Calculated properties

formula; symmetry; theory; result; observed
YCrSi₂; Cmcm, #63; r²SCAN; "distance to the convex hull 27 meV atom⁻¹; E_coh 4.81 eV atom⁻¹; Fermi-level density of states 0.28 per eV per atom; unrenormalised electronic heat capacity coefficient 2.64 mJ/(mol K²); mass per unit volume 4.62 g cm⁻³"; -
Ni₁₀Ga₆B; P3̄1m, #162; r²SCAN; "distance to the convex hull 57 meV atom⁻¹; E_coh 4.41 eV atom⁻¹; Fermi-level density of states 0.38 per eV per atom; unrenormalised electronic heat capacity coefficient 15.1 mJ/(mol K²); mass per unit volume 8.64 g cm⁻³"; -
LiClO4·H2O; C2/c; r²SCAN; "entropy of lattice vibrations at 50 K 14.4 J/(mol K); entropy of lattice vibrations at 100 K 45.0 J/(mol K); entropy of lattice vibrations at 200 K 102.6 J/(mol K); entropy of lattice vibrations at 298 K 150.3 J/(mol K); entropy of lattice vibrations at 600 K 260.1 J/(mol K); entropy of lattice vibrations at 1000 K 355.5 J/(mol K)"; LiClO4(H2O)1 (phase not stated): standard entropy = 37.1 cal/(mol K) (298 K)
Zr2N; P42/mnm; PET-OMAD-S (machine-learned potential); "lowest optical phonon frequency at Γ (imaginary shown as negative) 42.18 cm⁻¹; average linear thermal expansion coefficient at 300 K 5.614 ppm/°C; mean Gruneisen parameter ⟨γ⟩ (300 K) 1.284; constant-pressure heat capacity (Cp) at 300 K 62.91 J/(mol K); entropy at 298.15 K 69.60 J/(mol K)"; -
CaZn₂Sn₂; P4/nmm, #129; r²SCAN; "distance to the convex hull 60 meV atom⁻¹; E_coh 2.62 eV atom⁻¹; Fermi-level density of states 0.20 per eV per atom; unrenormalised electronic heat capacity coefficient 2.30 mJ/(mol K²); mass per unit volume 5.81 g cm⁻³; formation energy per atom including spin-orbit coupling -0.310 eV atom⁻¹"; -
Ta₃Ir₃Bi₂; Cm, #8; PET-MAD, harmonic, at constant volume, on a structure that the potential relaxed and DFT didn't; lattice specific heat C_v at 298 K (harmonic phonons, ML potential) 194.4 J/(mol K); -
Mn2Rh2O7; Fd-3m; r2SCAN+U; "distance to the convex hull 152 meV atom⁻¹; Fermi-level density of states 0.46 per eV per atom; unrenormalised electronic heat capacity coefficient 11.9 mJ/(mol K²); mass per unit volume 6.12 g cm⁻³"; -
Ba₂SrPt; Cmcm, #63; r2SCAN+rVV10; "distance to the convex hull 63 meV atom⁻¹; E_coh 3.61 eV atom⁻¹; Fermi-level density of states 0.66 per eV per atom; unrenormalised electronic heat capacity coefficient 6.16 mJ/(mol K²); mass per unit volume 5.58 g cm⁻³; formation energy per atom including spin-orbit coupling -0.449 eV atom⁻¹"; -
SrCuIn₅; Cmmm, #65; PET-MAD, harmonic, on a structure that the potential relaxed and DFT didn't; "ω_upper/ω_lower of the lowest phonon gap (MLIP, 1 if none) 1.09; zero-point energy from a machine-learned potential 18.6 meV atom⁻¹; vibrational entropy at 298 K by a learned potential 322.0 J/(mol K)"; -
ZrNiBi; Pmma, #51; r2SCAN+rVV10; "distance to the convex hull 54 meV atom⁻¹; E_coh 4.89 eV atom⁻¹; Fermi-level density of states 0.53 per eV per atom; unrenormalised electronic heat capacity coefficient 3.75 mJ/(mol K²); mass per unit volume 8.99 g cm⁻³; formation energy per atom including spin-orbit coupling -0.403 eV atom⁻¹"; -
silica (SiO2); I4̄2d, #122; r²SCAN; "C_v(50 K) 6.0 J/(mol K); C_v(100 K) 15.6 J/(mol K); C_v(200 K) 32.4 J/(mol K); C_v(298 K) 44.1 J/(mol K); C_v(600 K) 62.1 J/(mol K); C_v(1000 K) 69.6 J/(mol K)"; SiO2 (P3121): heat capacity = 44.4 J/(mol K) (298.15 K, evaluated compilation)
Nb₅Mn₄Ru; P4/mmm, #123; PBEsol+DMFT; Sommerfeld constant 13.17 mJ/(mol K²); -